| Compound | Symmetry | Case | Functional | Remark | Result | expt. |
|---|---|---|---|---|---|---|
| intermetallic CaCuZn6 | P4/mmm | - | r2SCAN meta-GGA | - | width of hyperbolic range 0.00 eV; mean interband ε2 from 800 to 2500 nm 51 | - |
| strontium lutetium uranium oxide (Sr2LuUO6) | Fm-3m | - | r2SCAN+U shifted to the HSE06 gap | - | onset of direct absorption at 10 per μm 5.36 eV; direct absorption at 589 nm 0.00 per μm; efficiency of an ideal solar cell 0.5 μm thick by direct absorption 0.0 % | - |
| CaPdAlSi2 | I-4m2 | - | MACE-MPA-0 (machine-learned potential) | - | lowest optical phonon at the zone centre (negative if imaginary) 68.48 cm⁻¹ | - |
| Rb6InP3S14 | C2/c | - | r2SCAN+rVV10 | - | energy above hull 0.0 meV/atom; cohesive energy 3.52 eV/atom; density 2.93 g/cm³ | - |
| strontium zirconate | Pnma | - | PBE0 | - | electronic permittivity 4.00; lowest optical vibration at Γ 94 cm⁻¹; highest vibration at Γ, with the longitudinal shift 800 cm⁻¹; mean frequency of the polar vibrations 161 cm⁻¹ | - |
| Na2SeO4 | Fddd | - | r2SCAN meta-GGA | - | mean Bader basin volume (Na) 8.8 Å³; mean Bader basin volume (Se) 8.2 Å³; mean Bader basin volume (O) 17.5 Å³ | - |
| NaCl-type plutonium monophosphide | - | - | r2SCAN meta-GGA | - | mean Bader charge (Pu) 1.56 e; mean Bader charge (P) -1.56 e | - |
| silver tungstate | Pnn2 | - | r2SCAN0 | without LO-TO splitting | highest zone-center phonon frequency 934 cm-1 | Ag2WO4 (Fd-3m): highest zone-centre phonon 912 cm⁻¹ (powder, micro-Raman) |
| intermetallic BaIrSn3 | I4mm | - | r2SCAN meta-GGA | - | resistivity times mean free path along worst axis 30.3 ×10⁻¹⁶ Ω m² | - |
| ZnAsP | I212121 | on the lattice of CdAsP | DFT (PBEsol) | doubtful: the gap is so narrow that the bands may be crossed or inverted | theoretical smallest direct gap 0.884 eV | - |
| Ga4S4TeSe | Imm2 | - | DFT-LDA | - | mean electron effective mass 0.38 m_e | - |
| In3PS3 | Pmn21 | - | r2SCAN+rVV10 | - | mean electron effective mass 0.19 m_e | - |
| intermetallic Ti2Co2Sn | R-3m | - | r2SCAN meta-GGA | - | elastic constant (C11) 247 GPa; elastic constant (C12) 70.2 GPa; elastic constant (C13) 76.3 GPa; elastic constant (C33) 296 GPa; elastic constant (C44) 61.6 GPa; elastic constant (C14) -22.4 GPa | - |
| La8NiCu2 | C2/m | - | r2SCAN meta-GGA | - | interband ε2 (0.5 eV) 95; interband ε2 (0.75 eV) 67; interband ε2 (1 eV) 50; interband ε2 (1.25 eV) 42; interband ε2 (1.5 eV) 35; interband ε2 (2 eV) 24 | - |
| hafnium silicide (Hf3Si) | Pm-3n | - | r2SCAN meta-GGA | - | volume 19.3 Å³/atom | - |
| GaSe2 | P-1 | - | r2SCAN+rVV10 | - | elastic constant (C11) 80.5 GPa; elastic constant (C12) 18.0 GPa; elastic constant (C13) 10.0 GPa; elastic constant (C22) 31.0 GPa; elastic constant (C23) 21.5 GPa; elastic constant (C33) 45.8 GPa | - |
| NaTl2F3 | Immm | - | r2SCAN+rVV10 | - | mean electron effective mass 0.33 m_e | - |
| 2H-BaCoO3 | P63/mmc | (10-10) surface | r2SCAN meta-GGA | - | work function 3.34 eV | - |
| BaSrSn2Zn2Sb4 | Cm | - | HSE06 hybrid DFT | - | density of states within about 0.4 eV of the Fermi level 0.090 states/eV per atom | - |
| strontium hafnate | Cmcm | - | HSE06 hybrid DFT | - | electronic permittivity 3.88; refractive index 1.97; birefringence 0.016; reflectance below the gap 0.107; electronic polarisability 8.00 Å³ per formula unit | - |
| yttrium indium sulfide (YInS2) | R-3m | - | SevenNet-l3i5 (machine-learned potential) | - | lowest optical phonon at the zone centre (negative if imaginary) 36.35 cm⁻¹ | - |
| zinc-blende ZnSe | - | substitutional nitrogen impurity at the selenium site neighboring a selenium vacancy defect | HSE06 hybrid DFT | - | transition level above valence band (+1/-1) 1.69 eV; transition level below conduction band (+1/-1) 0.72 eV | - |
| LaAgOSe | P4/nmm | -2% axial strain in the [001] direction | PBEsol+D3 | - | theoretical smallest direct gap 1.234 eV | - |
| delafossite copper gallium oxide | - | - | HSE06 with spin-orbit coupling where it matters, at 300 K | - | density-of-states mass of the holes in HSE06 11.41 mₑ | - |
| intermetallic Mn3Nb2Ru3 | Cmmm | - | DFT (PBEsol) | - | density of states within about 0.2 eV of the Fermi level 0.598 states/eV per atom; spin polarisation near the Fermi level 50.40 %; largest spin moment on one atom 3.097 μB | - |
| LaZn5(10-10) (P6/mmm) covered by Cu3Ge(001) (Pmmn) | - | - | r2SCAN+rVV10 | - | work of separation 2.90 J/m²; shortest distance across 2.41 Å; contact potential 0.63 eV | - |
| rock-salt lead polonide | - | p-type conduction | HSE06+SOC | - | highest power factor over relaxation time (300 K) 48 ×10¹⁰ W/(m K² s); highest power factor over relaxation time (600 K) 110 ×10¹⁰ W/(m K² s); highest power factor over relaxation time (900 K) 160 ×10¹⁰ W/(m K² s) | - |
| intermetallic MgTi4Pt5 | P4/mmm | - | r2SCAN meta-GGA | - | log moment slope with log volume 0.54; hydrostatic bulk modulus 189 GPa | - |
| Sr3Pd4Si2 | C2/m | - | r2SCAN meta-GGA | - | states at the Fermi level 0.48 per eV per atom | - |
| LiYMgWN4 | I-4 | - | r2SCAN meta-GGA | - | electronic permittivity 6.04; lowest optical vibration at Γ 139 cm⁻¹; highest vibration at Γ, with the longitudinal shift 898 cm⁻¹; mean frequency of the polar vibrations 210 cm⁻¹ | - |
| amorphous Co41Fe38B21 | - | - | r2SCAN meta-GGA | a learned potential made the glass | density 7.838 g/cm³; mean coordination 12.24; mean bond length 2.436 Å; formation energy 0.004 eV/atom | - |
| Cu3AsSe2S2 | C2 | electrons | r2SCAN+SOC | The undoped crystal's own electrons and holes change the coefficient by 10 μV/K or more up to 10²⁰ per cm³ at 300 K, up to 10²¹ at 600 K and up to 10²¹ at 900 K, and the second set's often at heavier doping and lower temperature too. Those values, of which some even have their sign reversed, hang on the overlap, and on giving electrons and holes the same relaxation time. r2SCAN can close a real gap. HSE06 gives these bands a gap of 0.21 eV | Seebeck coefficient at 300 K (doping 1e+18 per cm³) 29 μV/K; Seebeck coefficient at 300 K (doping 1e+19 per cm³) 28 μV/K; Seebeck coefficient at 300 K (doping 1e+20 per cm³) 23 μV/K; Seebeck coefficient at 300 K (doping 1e+21 per cm³) -26 μV/K | - |